WC gives L12 Ag$_{3}$Mg (remark: doubtful) a near-Fermi-level density of states (DOS, window half-width ≈ 0.2 eV) of 0.279 states/eV per atom.
r²SCAN gives YTi2Si2 in I4/mmm a mass per unit volume of 4.32 g/cm^3, an energy above the convex hull of competing phases of 52 meV per atom, a cohesion energy of 5.33 eV atom⁻¹ and a N(E$_{F}$) of 0.32 per eV per atom.
Experimentally, Ru2FeSn (Fm-3m) has a volume of 14.91 Å³/atom (diffraction). r²SCAN predicts that cubic Ru$_{2}$FeSn in Fm$\bar{3}$m, #225 has an atomic volume of 15 Å^3/atom.
r²SCAN predicts that hexagonal YRhSn in P$\bar{6}$2m, #189 has a formation energy of -1.0 eV atom⁻¹.
GW (G0W0@PBE) gives trigonal SrAlSiH in P3m1, #156 ((0001)-plane biaxial strain: -1.5%) a calculated smallest valence-to-conduction band gap at the same k-point of 1.760 eV.
r²SCAN predicts that monoclinic BaYAgO$_{3}$ in C2/m, #12 has a calculated Kane energy at the minimum direct band gap of 0.38 eV.
r²SCAN gives tetragonal zircon BiVO4 in I41/amd a Fröhlich electron–LO-phonon coupling constant α for the conduction band of 4.69, a large electron polaron binding energy of 238.7 meV, an average LO phonon energy of 49 meV and an optical dielectric constant entering the Fröhlich polaron model of 5.34.
PBE predicts that tetragonal YCd$_{3}$In$_{4}$ in P4/mmm, #123 has a formation energy of -0.1 eV atom⁻¹.
Experimentally, MnFe2O4 (spinel, Fd-3m) has a density of 5 g/cm³ (X-ray density). r2SCAN+U gives monoclinic manganous ferrite in Cm, #8 a mass per unit volume of 4.96 g/cm^3 and an energy above the convex hull of competing phases of 42 meV per atom.
derived from harmonic phonons (r2SCAN+U, with PBE+U's Born charges) gives alpha-bismuth iron oxide a harmonic volumetric heat capacity at 298 K (r2SCAN+U) of 2.72 MJ/(m³·K).
HSE06 gives O3-NaScO$_{2}$ in R$\bar{3}$m, #166 ((0001)-plane biaxial strain: +2%) a calculated electronic band gap of 5.9 eV.
r²SCAN predicts that Ca3HgC2 in P4/mmm has a mass per unit volume of 4.18 g/cm^3, a cohesion energy of 3.96 eV atom⁻¹ and a N(E$_{F}$) of 0.48 per eV per atom.
As measured, Mg (P63/mmc) has a highest zone-centre phonon of 7.23 THz (hcp, 290 K, Γ3+ mode, from force-constant fit to measured phonon data). LDA predicts that α-elemental magnesium (remark: without LO-TO splitting) has a top zone-centre optical mode of 259 cm-1.
SCAN predicts that zinc-blende Sn$_{0.5}$Ge$_{0.5}$ has a calculated electronic band gap of 0.0 eV.
r2SCAN+rVV10 with independent particles and G0W0's gap, where absorption reaches 1 per μm gives indium monophosphide a photon energy at which the absorption coefficient reaches 1 μm⁻¹ of 1.49 eV.
PBE gives tetragonal ordered Sn$_{0.0625}$Si$_{0.4375}$Ge$_{0.5}$ in P$\bar{4}$m2, #115 (P = 2 GPa) an atomic volume of 22 Å^3/atom.
HSE06 predicts that monoclinic HfNF in P2$_{1}$/c, #14 has a calculated minimum direct energy gap of 4.13 eV, a mass per unit volume of 9.38 g/cm^3 and an energy above the convex hull of competing phases of -50 meV per atom.
G0W0@r2SCAN (with r2SCAN's spin-orbit coupling added) gives RbCl3 in Pnma a calculated smallest direct gap from G0W0 with spin-orbit coupling of 5.64 eV and a calculated minimum direct gap minus fundamental gap from G0W0 with spin-orbit coupling of 0.08 eV.
r²SCAN gives orthorhombic IrPSe in Pmn2$_{1}$, #31 a shear modulus of elasticity of 106 GPa and an E of 265 GPa.
r²SCAN predicts that trigonal lithium hexafluorohafnate in P$\bar{3}$1m, #162 (remark: without LO-TO splitting) has a top zone-centre optical mode of 590 cm-1.
r2SCAN with independent particles and r2SCAN's gap, where absorption reaches 1 per μm gives rhombohedral Ca$_{3}$BiSb in R$\bar{3}$, #148 a photon energy at which the absorption coefficient reaches 1 μm⁻¹ of 1.71 eV.
spin-polarised G0W0@r2SCAN (with PBE+U's spin-orbit coupling added) predicts that AgMnF3 in R-3c, rhombohedral (start: r²SCAN) has a r2SCAN+G0W0 band gap with SOC of 3.43 eV and a splitting between majority- and minority-spin CBMs in r²SCAN-based G0W0 with spin-orbit interaction of 0.00 eV.
r2SCAN+rVV10 gives monoclinic BeGe$_{2}$F$_{6}$ in C2, #5 a static dielectric constant of 6.
When CsPbBr3 (orthorhombic, Pnma) is measured, the density is 4.87 g/cm³ (300 K). HSEsol gives cubic CsPbBr3 in Pm-3m a calculated minimum direct energy gap of 2.02 eV, a mass per unit volume of 4.74 g/cm^3 and an energy above the convex hull of competing phases of 21 meV per atom.
r2SCAN+rVV10 gives hexagonal Ba$_{3}$FeTe$_{5}$ in P$\bar{6}$2m, #189 a magnetic moment per atom of 0.0 μB/atom.
PBEsol gives WSiGe in P4/mmm (1 + 1 superlattice) a near-Fermi-level density of states (DOS, window half-width ≈ 0.4 eV) of 0.198 states/eV per atom, a VRH shear modulus G of 171.8 GPa, an isotropic Young's modulus in the Voigt–Reuss–Hill (VRH) scheme of 407.8 GPa, a ν$_{VRH}$ of 0.187, an isotropic aggregate V$_{P}$ of 6.332 km/s and an isotropic aggregate V$_{S}$ of 3.929 km/s.
PBE predicts that PrOS in Cmce has a mass per unit volume of 5.44 g/cm^3 and an energy above the convex hull of competing phases of 12 meV per atom.
r2SCAN+U predicts that MgNi3O4 in Pm-3m has a mass per unit volume of 5.99 g/cm^3 and an energy above the convex hull of competing phases of -6 meV per atom.
When SiC (cubic, F-43m) is measured, the smallest direct gap is 6.0 eV (300 K). r2SCAN+rVV10 gives SiC in Imm2 a calculated smallest valence-to-conduction band gap at the same k-point of 1.894 eV.
PBE gives cubic IrRh$_{3}$Al$_{4}$ in Im$\bar{3}$m, #229 an atomic volume of 14 Å^3/atom.
HSE06 gives orthorhombic KEr$_{2}$CuSe$_{4}$ in Cmcm, #63 (remark: 4f levels left out) a calculated electronic band gap of 1.8 eV.
r2SCAN+U+rVV10 predicts that tetragonal CaFeO$_{2}$ in P$\bar{4}$m2, #115 has a mass per unit volume of 4.30 g/cm^3.